{"compound": "CdGaON", "space_group": "Pca2₁", "system": "at 300 K", "method": "DFT (r2SCAN)", "third-order force as a percentage of the second-order force for classical thermal displacements": 18, "Γ_4ph as a percentage of Γ_total for heat-carrying phonons": 8, "percentage of lattice thermal conductivity from wave-like tunnelling": 1}
{"compound": "wurtz-stannite AgCd₂GaS₄", "experimental value": "volume 23.30 Å³/atom (293 K, diffraction)", "method": "DFT (r2SCAN)", "average volume per atom [A^3/atom]": 23.5}
{"compound": "Na₃PaNp₃S₈", "space_group": "R-3m", "method": "DFT (r2SCAN)", "effective mass of electrons [m0]": 1.90}
{"compound": "Ba₂Pd₅Pt₅", "space_group": "Pmmm", "method": "DFT (r2SCAN)", "ωp [eV]": 4.18, "rms electron group velocity at EF [×10⁵ m/s]": 4.42, "product of electrical resistivity ρ and carrier mean free path λ [×10⁻¹⁶ Ω m²]": 13.1, "minimum plasma frequency [eV]": 3.53, "ħω_p (max) [eV]": 4.67, "ρλ product along the best axis [×10⁻¹⁶ Ω m²]": 9.40}
{"compound": "SrCaZnSb₂", "space_group": "Cmc2₁", "method": "r2SCAN+rVV10 and r2SCAN", "effective LO phonon energy ħω_LO [meV]": 19}
{"compound": "Mn(HSO₄)₂·H₂O", "space_group": "P2₁/c", "method": "r2SCAN+U+rVV10", "44 component of the elastic stiffness tensor in Voigt notation [GPa]": 27.1, "55 component of the elastic stiffness tensor in Voigt notation [GPa]": 26.5, "66 component of the elastic stiffness tensor in Voigt notation [GPa]": 25.1, "15 component of the elastic stiffness tensor in Voigt notation [GPa]": -11.1, "25 component of the elastic stiffness tensor in Voigt notation [GPa]": 7.9, "35 component of the elastic stiffness tensor in Voigt notation [GPa]": -2.3}
{"compound": "YPtSb", "space_group": "F-43m", "system": "neutral Sb vacancy, Sb-rich", "method": "DFT (r2SCAN)", "remark": "ends as Pt on Sb's site beside a vacancy of Pt", "formation enthalpy [eV]": 3.47}
{"compound": "WPd₃Cu₂", "space_group": "P4/mmm", "method": "EAM (force field)", "remark": "doubtful: it relaxed to a cell whose proportions differ from the given one's by over 8%", "wavenumber of the lowest-lying optical phonon at the Brillouin zone centre (negative if imaginary) [1/cm]": 60.69}